DFT results

CuAu-I ordered InGaAs2 [P-4m2]
functional: GGA-PBEsol
frequency of the lowest Γ-point optical mode (negative values denote imaginary frequencies): 57.35 1/cm
linear CTE α_avg (300 K): 5.683 ×10⁻⁶ K⁻¹
Grüneisen constant γ at 300 K: 0.676
heat capacity at constant pressure (300 K): 94.60 J/(mol K)
S at 298.15 K: 145.64 J/(mol K)

CaAu2Al2 [No. 129], element: Ca
functional: PET-MAD, harmonic (on a structure that the potential relaxed and DFT didn't)
ω_upper/ω_lower of the lowest phonon gap (MLIP, 1 if none): 1.2
zero-point vibrational energy (ZPVE) from a machine-learning interatomic potential: 30.9 meV per atom
vibrational entropy at 298 K from a machine-learning potential: 181.5 J/(mol K)
harmonic vibrational heat capacity at T = 298 K using a machine-learning force field (MLFF): 116.5 J/(mol K)
calcium phonon band centre from a machine-learned interatomic potential: 153 1/cm
√⟨u²⟩ per Cartesian direction for Ca at T = 298 K (machine-learned force field): 0.103 Å

NbBi4 [No. 124]
functional: a learned potential, harmonic, on a structure that the potential relaxed and DFT didn't
ω_upper/ω_lower of the lowest phonon gap (MLIP, 1 if none): 1.14
zero-point vibrational energy (ZPVE) from a machine-learning interatomic potential: 16.0 meV per atom
vibrational entropy at 298 K from a machine-learning potential: 256.5 J/(mol K)

K8TeSe3 [No. 221]
functional: PET-OMAD-S (machine-learned potential)
linear CTE α_avg (300 K): 36.09 ×10⁻⁶ K⁻¹
Grüneisen constant γ at 300 K: 1.689
heat capacity at constant pressure (300 K): 309.6 J/(mol K)
S at 298.15 K: 550.0 J/(mol K)

α-Ti
functional: GGA-PBEsol
frequency of the lowest Γ-point optical mode (negative values denote imaginary frequencies): 126.7 1/cm
linear CTE α_avg (300 K): 7.452 ×10⁻⁶ K⁻¹
Grüneisen constant γ at 300 K: 1.105
heat capacity at constant pressure (300 K): 24.31 J/(mol K)
S at 298.15 K: 31.73 J/(mol K)
expt.: linear thermal expansion coefficient = 8.5 10⁻⁶/K (α (hcp), 293 K), Grüneisen parameter = 1.2, heat capacity = 25 J/(mol K) (298.15 K, evaluated compilation), standard entropy = 30.72 J/(mol K) (298 K)

Y2HfB6 [R-3m]
functional: GGA-PBEsol
linear CTE α_avg (300 K): 5.689 ×10⁻⁶ K⁻¹
Grüneisen constant γ at 300 K: 1.310
heat capacity at constant pressure (300 K): 157.50 J/(mol K)
S at 298.15 K: 132.12 J/(mol K)

half-Heusler NbFeSb, external pressure of 6 GPa
functional: GGA-PBEsol
frequency of the lowest Γ-point optical mode (negative values denote imaginary frequencies): 224.1 1/cm
linear CTE α_avg (300 K): 5.594 ×10⁻⁶ K⁻¹
Grüneisen constant γ at 300 K: 1.556
heat capacity at constant pressure (300 K): 68.34 J/(mol K)
S at 298.15 K: 80.22 J/(mol K)
expt.: NbFeSb (F-43m) at ambient pressure: linear thermal expansion coefficient = 8 10⁻⁶/K (powder, 300 to 1073 K, high-temperature XRD in He)

Mn5(HPO4)2(PO4)2·4H2O [C2/c]
functional: harmonic phonons (r2SCAN+U, with PBEsol+U's Born charges)
phonon entropy at 298 K calculated with r²SCAN+U: 569 J/(mol K)
lowest phonon frequency at cell-doubling wave vectors (r2SCAN+U, negative if imaginary): 53 1/cm
ratio of upper to lower edge of the lowest phonon band gap (r2SCAN+U, 1 if no gap): 1.03
highest Γ-point phonon frequency without LO-TO splitting (r2SCAN+U): 3589 1/cm
largest imaginary phonon frequency (r2SCAN+U, reported as negative, 0 if none): 0 1/cm
softest zone-centre optic mode frequency (r²SCAN+U, negative when imaginary): 89 1/cm

Al2SbP [No. 115]
functional: PET-OMAD-S (machine-learned potential)
linear CTE α_avg (300 K): 3.626 ×10⁻⁶ K⁻¹
Grüneisen constant γ at 300 K: 0.474
heat capacity at constant pressure (300 K): 87.72 J/(mol K)
S at 298.15 K: 110.08 J/(mol K)

Mg3Sb2 [No. 164]
functional: PET-OMAD-S (machine-learned potential)
S at 298.15 K: 185.60 J/(mol K)
expt.: standard entropy = 136.7 J/(mol K) (298 K)

ZrPd2Si2 [I4/mmm]
functional: GGA-PBEsol
frequency of the lowest Γ-point optical mode (negative values denote imaginary frequencies): 77.57 1/cm
linear CTE α_avg (300 K): 9.337 ×10⁻⁶ K⁻¹
Grüneisen constant γ at 300 K: 2.013
heat capacity at constant pressure (300 K): 115.85 J/(mol K)
S at 298.15 K: 150.25 J/(mol K)

D022 NbAl3 [I4/mmm]
functional: PET-OMAD-S (machine-learned potential)
frequency of the lowest Γ-point optical mode (negative values denote imaginary frequencies): 176.9 1/cm
linear CTE α_avg (300 K): 15.24 ×10⁻⁶ K⁻¹
CTE perpendicular to c at 300 K: 13.31 ×10⁻⁶ K⁻¹
linear thermal expansion coefficient parallel to the c axis at 300 K: 19.09 ×10⁻⁶ K⁻¹
Grüneisen constant γ at 300 K: 2.231
heat capacity at constant pressure (300 K): 91.12 J/(mol K)

CsZn4P3 [No. 123], element: Cs
functional: PBEsol, harmonic, at constant volume
isochoric heat capacity at T = 298 K from harmonic lattice dynamics (DFT-PBEsol): 187.2 J/(mol K)

half-Heusler TiNiGe [No. 216]
functional: PET-OMAD-S (machine-learned potential)
frequency of the lowest Γ-point optical mode (negative values denote imaginary frequencies): 241.3 1/cm
linear CTE α_avg (300 K): 8.690 ×10⁻⁶ K⁻¹
Grüneisen constant γ at 300 K: 1.494
heat capacity at constant pressure (300 K): 68.67 J/(mol K)
S at 298.15 K: 78.54 J/(mol K)

TaH [No. 66], element: H
functional: PET-MAD, harmonic (on a structure that the potential relaxed and DFT didn't)
ω_upper/ω_lower of the lowest phonon gap (MLIP, 1 if none): 5.47
zero-point vibrational energy (ZPVE) from a machine-learning interatomic potential: 138.6 meV per atom
vibrational entropy at 298 K from a machine-learning potential: 40.0 J/(mol K)
harmonic vibrational heat capacity at T = 298 K using a machine-learning force field (MLFF): 26.0 J/(mol K)
hydrogen phonon band centre from a machine-learned interatomic potential: 1366 1/cm
√⟨u²⟩ per Cartesian direction for H at T = 298 K (machine-learned force field): 0.124 Å

W2Te3O15 [No. 167]
functional: a learned potential, quasi-harmonic to first order, at constant pressure, on a structure that the potential relaxed and DFT didn't
Cp at 300 K (MLIP): 356 J/(mol K)